Simulation summary

compound & symmetry & system & theory & calculated bandgap [eV] & experimental value \\
\hline
Zn$_3$Cd$_{14}$Y$_2$ & R$\bar{3}$m & spin polarisation off & DFT-r2SCAN & 0.0 & - \\
InKSe$_2$ & I4/mcm & - & DFT-HSE06 & 2.6 & InKSe2 (C2/c): optical gap 2.71 eV (at an unstated temperature, from a Tauc plot of absorption, on a film) \\
BeCaGe & P4/nmm & - & DFT-r2SCAN & 0.0 & - \\
ZnBaB$_2$O$_5$ & C2 & - & DFT-HSE06 & 5.5 & - \\
ZnMgO$_2$ & R3m & - & PBEsol+D3(BJ) & 1.6 & Mg0.5Zn0.5O (alloy): band gap 4.5 eV (film) \\
CaB$_2$C$_2$ & I4/mcm & - & DFT-HSE06 & 1.0 & - \\
ScTlSeS & P21/m & 2 + 2 superlattice & DFT-PBE & 0.5 & - \\
Bi$_2$Te$_2$S & - & two-dimensional crystal, uniaxial Δa/a$_0$ = +3.6%, with a the shortest lattice vector & RPBE+D3 & 0.8 & - \\
Nb$_5$Li$_{11}$Na$_4$O$_{20}$ & Pmn2$_1$ & - & DFT-HSE06 & 6.6 & - \\
Hf3ZrOs5Sn & R-3m & - & DFT-HSE06 & 0.7 & - \\